With r²SCAN, we obtain for the (001) surface of PrPtAl (Pnma) (ending in Pr over Pt) a surface energy γ of 1.39 J m⁻². In experiments on TiAg (P4/nmm), the formation enthalpy is -3.199 kJ/mol, or -0.01658 eV/atom (powder, direct synthesis calorimetry). With r²SCAN, we obtain for gamma-CuTi-type TiAg an E_f of -0.06 eV/atom.